NaAgMoBr₆ (P-31c, trigonal) by r2SCAN+U+rVV10 → distance to the convex hull 79 meV per atom, ρ 4.70 g/cm3
Hf6CoBi2 (P-62m) by r²SCAN → Δa/a0 in percent at a ΔV/V0 of 1% 0.30, percent change in lattice parameter c per 1% change in volume 0.40
hafnium silicon telluride (P4/nmm, tetragonal) by r2SCAN + SOC (remark: The undoped crystal's own electrons and holes change the coefficient by 10 μV/K or more up to 10²¹ per cm³ at 300 K, up to 10²¹ at 600 K and up to 10²¹ at 900 K, and the second set's often at heavier doping and lower temperature too. Those values, of which some even have their sign reversed, hang on the overlap, and on giving electrons and holes the same relaxation time. r2SCAN can close a real gap. HSE06 gives these bands no gap) → undoped a-axis Seebeck coefficient at 900 K -3 μV/K, Seebeck coefficient along c at zero doping and T = 300 K -11 μV/K, Seebeck coefficient along c at zero doping and T = 600 K -20 μV/K, Seebeck coefficient along c at zero doping and T = 900 K -22 μV/K
Ag₂Zn(CO₃)₂ (C2/m, monoclinic) by r2SCAN shifted to the HSE06 gap → lowest photon energy with direct absorption coefficient α_dir ≥ 1 μm⁻¹ 4.14 eV, calculated optical absorption onset relative to Eg 1.01 eV, lowest photon energy with direct absorption coefficient α_dir ≥ 10 μm⁻¹ 5.97 eV, α at 589 nm (direct transitions only) 0.00 per μm, ideal solar cell efficiency for a 0.5 μm thick absorber with direct absorption only 0.1 %
C₇H₄N₃OTl (P-1, triclinic) by HSE06 → calculated E_gap 2.90 eV
LaPdGa6 (P4/mmm) by r²SCAN → EFG tensor eigenvalue Vzz for La 2.81 ×10²¹ V/m², electric field gradient asymmetry η at the lanthanum nucleus 0.00, La quadrupolar coupling constant CQ (absolute value) 14.0 MHz, highest zero-field quadrupole resonance frequency of the La nuclei 3.00 MHz
FeCo₂Sn (P4/mmm, tetragonal) by PBEsol → magnetization M 1.30 μB per atom; vs measured: FeCo2Sn (Fm-3m): saturation moment per atom = 1.295 μB (film, 5 K, magnetometry)
ScHfIr₂ (I4/mmm, tetragonal) by vdW-DF3-opt2 → calculated E_gap 0.00 eV
CH3N4NaO2 (P21/c) by r2SCAN+rVV10 → m* of holes at 2° from the a-axis 3.0 m_0, effective mass of holes in the b direction 26 m_0, hole effective mass mh* at 2° from the (001) normal 42 m_0
RhPd3 (Pmmn) by HSE12s → calculated E_gap 0.00 eV
CoAl₂ (Fm-3m, cubic), at the lattice parameters of PtAl₂ by PBEsol → frequency of the lowest Γ-point optical mode (negative values denote imaginary frequencies) 199.5 cm^-1
YPdAu₂ (Fmmm, orthorhombic) by r²SCAN → mean net atomic charge of Y from Bader analysis 1.80 e, mean net atomic charge of Pd from Bader analysis -0.50 e, mean net atomic charge of Au from Bader analysis -0.65 e
BaPt3GeSi (Cmcm) by HSE06 → calculated E_gap 0.00 eV
amorphous Te₀.₄₂Ge₀.₃₃As₀.₂₅ by r2SCAN with HSE06's shift (remark: a learned potential made the glass) → refractive index n at λ = 1550 nm 4.510
rock-salt CdO (100) contacted by cubic Mo₃Ga (100) by r2SCAN+rVV10 with HSE06 band edges (remark: this method failed a lab check: a barrier's change between two metals on one substrate) → n-type Schottky barrier height -0.80 eV, p-type Schottky barrier height 1.68 eV
K₃ZrNb₂O₉ (P-3m1, trigonal), substitutional antimony impurity at the niobium site (SbNb), on 1 of 6 sublattice sites by r²SCAN → density of states N(E) averaged over approximately EF ± 0.4 eV 0.390 states/eV per atom
Bi₄As₂S₃ (P-3m1, trigonal) by HISS → calculated E_gap 1.06 eV
In₂Te (P-3m1, trigonal) by HSE06+D3 → average volume per atom 28.6 Å³/atom
Ta₅Mn₄Ni (P4/mmm, tetragonal) by PBEsol+SOC → density of states N(E) averaged over approximately EF ± 0.2 eV 0.641 states/eV per atom
ScZr4 (Imma) by r²SCAN → Fermi-level DOS projected onto Sc 3d orbitals (per eV per Sc atom) 0.54, Fermi-level DOS projected onto Zr 4d orbitals (per eV per Zr atom) 0.81
Tl₂SrFeBr₆ (P-1, triclinic) by r2SCAN+U+rVV10 → calculated E_gap 3.16 eV
SrInGe (C2/m) by r²SCAN → elastic tensor component C46 -1.9 GPa
monoclinic lanthanum tantalate by r²SCAN → dimensionless Fröhlich hole–phonon coupling constant 4.65, Eb (hole polaron) 342 meV, effective LO phonon energy ħω_LO 69 meV
LN-type zinc metastannate, n-type carriers by r2SCAN + SOC → absolute Seebeck coefficient S(T = 300 K) at doping level N = 1e+18 cm⁻³ -303 μV/K, absolute Seebeck coefficient S(T = 300 K) at doping level N = 1e+19 cm⁻³ -128 μV/K, absolute Seebeck coefficient S(T = 300 K) at doping level N = 1e+20 cm⁻³ -33 μV/K
AsSeCl (P2₁/m, monoclinic) by optB88-vdW → frequency of the lowest Γ-point optical mode (negative values denote imaginary frequencies) 64.37 cm^-1
Hf₃ZrC₄ (Pm-3m, cubic) by r²SCAN → B0 242 GPa
Sc₂AgSn₃ (C2/c, monoclinic) by r²SCAN → average atomic basin volume of scandium from Bader analysis 12.9 Å^3, average atomic basin volume of silver from Bader analysis 20.9 Å^3, average atomic basin volume of tin from Bader analysis 29.1 Å^3
MgNiSn (F-43m, cubic) by r²SCAN → real permittivity ε′ at 633 nm -6.8, imaginary part of the dielectric function at 633 nm 8.8
Nb₆FeAs₂ (P-62m, hexagonal) by r²SCAN → maximum local spin magnetic moment μ_spin within a sphere 1.03 Bohr magnetons
Ta₃Nb₃S₈ (Pm, monoclinic) by PET-MAD-S 1.6 (machine-learned potential) → polycrystalline shear wave velocity 2.955 km/s, Debye temperature from elastic constants 363.4 K
Sn3SeTe2 (P-3m1), +1% uniaxial strain along [0001] by AM05 (remark: without LO-TO splitting) → ω_max(Γ) 143 cm^-1
TiNb₂Mo₃ (Amm2, orthorhombic) by PBEsol → frequency of the lowest Γ-point optical mode (negative values denote imaginary frequencies) 142.3 cm^-1, electron-phonon coupling constant λ 0.567, electron mean free path (EMFP) at 300 K 5.441 nm